[hybrid DFT (HSE06)] 4H-silicon carbide, Ga substitutional on Si adjacent to a H interstitial (Ga_Si–H_i): binding energy of the complex (isolated defects minus complex) for (Ga_Si–H_i)^{0} from Ga_Si^{-} + H_i^{+} = 1.22 eV, binding energy of the complex (isolated defects minus complex) for (Ga_Si–H_i)^{2-} from Ga_Si^{-} + H_i^{-} = -0.43 eV
[DFT (r2SCAN)] orthorhombic Ir2MoTi3 (Cmmm), -0.5% biaxial strain in the (001) plane: minimum optical phonon frequency ω_min at the Γ point (imaginary modes negative) = 111.3 cm^-1
[r²SCAN+U] monoclinic Mn2Ge2O7 (C2/m): energy separation to the next valence band of the same spin = 0.53 eV
[DFT (PBEsol)] Pb4MgTeSe4 (I4/m), on the lattice of Pb4CdTeSe4 (remark: without LO-TO splitting): top zone-centre optical mode = 160 cm^-1
[HISS+SOC] monoclinic BiSb3Se6 (P21/m), (010) face, 8.0 Å film: VBM depth below vacuum = 5.89 eV
[r²SCAN+rVV10] triclinic C40H24CuN6O6 (P-1): elastic modulus c24 = -0.3 GPa, elastic modulus c25 = 2.9 GPa, elastic modulus c26 = 1.1 GPa, elastic modulus c34 = 0.4 GPa, elastic modulus c35 = 7.7 GPa, elastic modulus c36 = 4.1 GPa
[r²SCAN+rVV10] tetragonal potassium hexabromostannate (P4/mnc): effective hole mass parallel to the ab plane = 2.8 m_e, mh* (∥ c) = 1.1 m_e
[r²SCAN+rVV10] hexagonal CeHBrCl (P63mc): energy above hull (E_hull) = 0.0 meV atom⁻¹, cohesive energy per atom = 4.28 eV/atom, density = 4.58 g/cm3
[DFT (r2SCAN)] tetragonal Ga2CrMo5 (P-4m2): color coordinate L* = 82, color coordinate a* = 0.00, CIELAB b* = 3, CIELAB chroma C* = 3
[r²SCAN+rVV10] Pm-3m PdCu3(100) on C2/c BiVO4(010) (remark: this method failed a lab check: work of separation): ideal work of separation = 1.22 J m-2
[DFT (r2SCAN)] La3Ru2Si4 (C2/m): electric field gradient Vzz at Ru = 2.16 ×10²¹ V/m², Ru quadrupolar asymmetry parameter ηQ = 0.94, abs(CQ) for Ru = 24.0 MHz, frequency of the uppermost Ru NQR line = 6.41 MHz
[r²SCAN+U] monoclinic RhCo2Sr3O9 (C2): bulk modulus K = 143 GPa
[r²SCAN+U] monoclinic MnMg5O6 (C2/m): AFM ordering temperature (TN) = 3.3 K, mean-field critical temperature = 4.8 K, Curie-Weiss temperature θCW = -2.8 K, magnon energy bandwidth = 0.55 meV, fastest spin-wave speed = 0.34 km/s, minimum magnon velocity v_min = 0.09 km/s
[DFT (r2SCAN)] tetragonal Ca4Ba3 (I4/mmm): density = 2.56 g/cm3
[PBEsol+SOC] Au2SbCuIn2 (P-4m2) (remark: doubtful: it includes the strain energy of another functional's geometry): heat of formation = -0.03 eV/atom
[DFT (r2SCAN)] tetragonal niobium arsenide (I41md): root mean square atomic displacement (Nb, ∥ c, 298 K) = 0.056 Å, √⟨u_⊥c²⟩ of Nb at 298 K = 0.054 Å, root mean square atomic displacement (As, ∥ c, 298 K) = 0.061 Å, √⟨u_⊥c²⟩ of As at 298 K = 0.058 Å
[DFT (r2SCAN)] trigonal V8ZrHf3 (P3m1): total spin magnetic moment with spin-orbit coupling = 3.72 μB per formula unit
[RPA+ on HSE06's orbitals] wurtzite gallium nitride, interstitial Ca (Ca_i) diffusion, doubly positive (remark: r2SCAN's value in the smaller cell, where this and the later corrections are taken, differs from the larger cell's by 0.28 eV; this method missed its lab check): energy barrier for diffusion within the (0 0 1) plane = 1.40 eV
[hybrid DFT (HSE06)] Cu0.25Ag0.75GaTe2 (I-42d), randomly substituted solid solution: calculated Eg (with SOC) = 1.06 eV, calculated band gap bowing parameter = 0.21 eV
[hybrid DFT (HSE06)] perovskite thulium orthochromite: high-frequency dielectric constant = 4.57, RI = 2.14, double refraction = 0.040, sub-bandgap reflectance = 0.131, electronic polarizability = 6.89 Å³ per formula unit
[r²SCAN+rVV10 with the gap of HSE06, with independent particles] orthorhombic Cd2MgRbCsTe4 (Ima2), gap: HSE06: film thickness required to reach an optical density of 3 at 193 nm = 51 nm, real part of the film's complex refractive index at 193 nm = 1.83, extinction coefficient κ of the film at a wavelength of 193 nm = 2.08
[r²SCAN+rVV10] orthorhombic Bi5Pd3Ca2 (Cmc21): worst-axis ρ0λ = 61.3 ×10⁻¹⁶ Ω m²
[r²SCAN+rVV10] ZnGa2O4(100) [Fd-3m] grown on Co3O4(100) [Fd-3m]: shortest interfacial contact distance = 1.90 Å
[DFT (PBEsol)] cubic potassium telluride (Fm-3m): cell parameter a = 8.091 Å [experiment: a = 8.152 Å (antifluorite)]
[hybrid DFT (HSE06)] melt-quenched amorphous SiN (atomic ratio Si:N = 42.9:57.1), Ru interstitial (Ru_i), mean over sites (remark: this method missed its lab check in oxides; a learned potential made the glass): vertical charge transition level above the VBM, charge +3 to +2 = 0.57 eV, vertical charge transition level below the CBM, charge +3 to +2 = 3.65 eV, vertical charge transition level above the VBM, charge +2 to +1 = 2.19 eV, vertical charge transition level below the CBM, charge +2 to +1 = 2.02 eV, vertical charge transition level above the VBM, charge +1 to +2 = 0.14 eV, vertical charge transition level below the CBM, charge +1 to +2 = 4.09 eV
[hybrid DFT (HSE06)] SrNb0.25Ge0.75O3 (Pm-3m), randomly substituted solid solution: calculated electronic band gap = 1.33 eV
[r²SCAN+rVV10] tetragonal samarium oxybromide (P4/nmm): heat of formation = -3.25 eV/atom [experiment: formation enthalpy -941.3 kJ/mol (with estimated heat capacities, at 298 K, by Knudsen effusion)]
[hybrid DFT (HSE06)] rhombohedral FeTlF6 (R-3): calculated electronic band gap = 4.27 eV
[r²SCAN+rVV10] RbNdSe2(10-11) [R-3m] grown on CuInSe2(110) [I-42d]: ideal work of separation = 0.446 J m-2, shortest interfacial contact distance = 2.48 Å, interfacial dipole = -1.45 eV
[HSE06+D3] tetragonal LaSeBr (P4/nmm): calculated electronic band gap = 1.58 eV
[hybrid DFT (HSE06)] orthorhombic MgHgSe2 (Pmc21), +1.2% biaxial strain in the (001) plane: cell parameter a = 4.360 Å, unit-cell parameter b = 7.478 Å, lattice parameter c = 6.935 Å, density = 5.622 g/cm3, mean nearest-neighbour distance = 2.613 Å, minimum first-shell coordination distance d_min of Hg = 2.682 Å
[MACE-MPA-0 (machine-learned potential)] orthorhombic AlRhTa (Imma), on the lattice of TaCuAl: minimum optical phonon frequency ω_min at the Γ point (imaginary modes negative) = -49.60 cm^-1